Terbium
Ionization energy: 5.86 eV

Dysprosium
Ionization energy: 5.94 eV

Holmium
Ionization energy: 6.02 eV

Erbium
Ionization energy: 6.11 eV